Calculated properties

With hybrid DFT (HSE06), we obtain for In5AlAs6 in No. 156 a V/N of 27.5 A^3/atom.
With rVV10, we obtain for LiZrRhPb in F-43m a V/N of 18.1 A^3/atom.
Calculations on LiMgCuGa in No. 186 with DFT (r2SCAN) yield a V/N of 16.0 A^3/atom.
With DFT (r2SCAN), we obtain for titanium(III) oxide in No. 71 a V/N of 10.5 A^3/atom. Measurements on Ti2O3 (R-3c) find a volume of 10.44 Å³/atom (diffraction).
With PET-OMat-S (machine-learned potential), we obtain for Ge2Sn in No. 141 a V/N of 28.0 A^3/atom.
With DFT (r2SCAN), we obtain for MgPt4In3 in I4/mmm a V/N of 17.2 A^3/atom.
Calculations on BiMgAsBr2 in No. 160 with HSE06+D3 yield a V/N of 27.8 A^3/atom.
Calculations on Tl2ZrBr6 in No. 12 with PET-OMat-S (machine-learned potential) yield a V/N of 36.7 A^3/atom.
With r2SCAN+rVV10, we obtain for Sr2InBi4 in No. 139 a V/N of 33.9 A^3/atom.
With DFT (r2SCAN), we obtain for BaSrSn4 in P2/m a V/N of 34.5 A^3/atom.
With r2SCAN+rVV10, we obtain for rhombohedral tungsten disulfide a V/N of 18.1 A^3/atom. When WS2 (R3m) is measured, the volume is 17.74 Å³/atom (diffraction).
With DFT (r2SCAN), we obtain for Zr5Zn2Bi in No. 140 a V/N of 21.5 A^3/atom.